DFT results

[DD-r2SCANH] LaYO3 [P-3m1], +2% uniaxial strain along [0001]: calculated lowest direct bandgap = 6.333 eV
[vdW-DF-cx] Sc2Al3N5 [Imm2]: calculated lowest direct bandgap = 2.682 eV
[DD-RSH-CAM] B3 AlAs, -1.5% biaxial strain in the (001) plane: calculated lowest direct bandgap = 2.946 eV [observed: unstrained AlAs (F-43m): smallest direct gap 3.0 eV (298 K)]
[HSEsol] Mg2ZnS3 [P63/mcm]: calculated lowest direct bandgap = 3.188 eV
[HSE06] (1 1 0) Rb2Cd2SSe2 surface [C2/m], 8.1 Å film: calculated lowest direct bandgap = 2.712 eV
[HSE12+SOC] (0 1 0) BiSO3F surface [P21/m], 10.6 Å film: calculated lowest direct bandgap = 3.515 eV
[rMGGAC] MgHg3STe3 [R3m], on the lattice of MgCd3STe3: calculated lowest direct bandgap = 0.364 eV
[PBEsol] AgAlSe2 [P3m1], +1.5% uniaxial strain along [1-100]: calculated lowest direct bandgap = 1.018 eV [observed: unstrained AgAlSe2 (I-42d): band gap 2.7 eV (powder, diffuse reflectance)]